Calculated properties

Task: estimate the DFT-LDA result for a Mgᵢ⁰ center in MgZnO₂ (Pmc2₁, no. 26) (simulation box of 32 atoms).
Answer: calculated widest gap near the Fermi level 1.537 eV and calculated gap between filled and empty levels 1.537 eV
As measured, MgZnO2 (alloy, P63mc) has a band gap of 4.5 eV (film).

Task: estimate the r2SCANh result for a H_O center (next to 1 Ni and 2 W) in NiWO₄ (nickel tungstate) (P2/c, no. 13) (H doping level: 12.5%) (remark: not the ground state).
Answer: calculated widest gap near the Fermi level 1.773 eV, net spin moment of the cell 3 μB and largest spin moment on one atom 1.687 μB
In experiments on NiWO4 (P2/c), the optical gap is 3.0 eV (from a Tauc plot that assumes an indirect gap, at room temperature, by optical absorption, on a platelet of compacted powder).

Q: What does HSE06 hybrid DFT give for a Sb_Sn center (site 1 of 2) in Pb₃Sn₃S₂Se₄ (P3̄m1, no. 164) (1/12 substitution)?
A: The calculated widest gap near the Fermi level is 0.331 eV and the calculated gap between filled and empty levels is 0.000 eV.

Q: What does r2SCAN meta-GGA give for a neutral Cd vacancy (site 2 of 3) in Mg3Cd4ZnO8 (Pmm2) (32-atom cell) (remark: doubtful: the moment doesn't fit the electron count, so bands are partly filled on this k-mesh)?
A: The calculated widest gap near the Fermi level is 1.230 eV and the calculated gap between filled and empty levels is 0.000 eV.

Q: What does r2SCAN meta-GGA give for a Zn_Al center (next to 2 As and 2 Sb) in Al₄PAsSb₂ (Amm2, no. 38) (1/24 substitution)?
A: The calculated widest gap near the Fermi level is 0.871 eV and the calculated gap between filled and empty levels is 0.000 eV.

Task: estimate the HSE06 hybrid DFT result for haydeeite (MgH₆Cu₃O₆Cl₂) (remark: doubtful).
Answer: calculated widest gap near the Fermi level 3.789 eV

Task: estimate the optB88-vdW result for Ba₃As₂P (P6̄2m, no. 189).
Answer: calculated widest gap near the Fermi level 0.349 eV and calculated gap between filled and empty levels 0.349 eV

Task: estimate the HSE06 hybrid DFT result for CsPS3 (Immm).
Answer: calculated widest gap near the Fermi level 3.054 eV and calculated gap between filled and empty levels 3.054 eV

Task: estimate the HSE06 hybrid DFT result for a Si_N center in La₄NS₃Cl₃ (P6₃mc, no. 186) (1/4 substitution).
Answer: calculated widest gap near the Fermi level 1.402 eV, calculated gap between filled and empty levels 0.475 eV, net spin moment of the cell 1 μB and largest spin moment on one atom 0.215 μB

Task: estimate the DFT (PBEsol) result for a Te_Se center (next to 6 Pb) in MgPb₂Se₃ (P3̄m1, no. 164) (1/12 substitution).
Answer: calculated widest gap near the Fermi level 0.244 eV and calculated gap between filled and empty levels 0.244 eV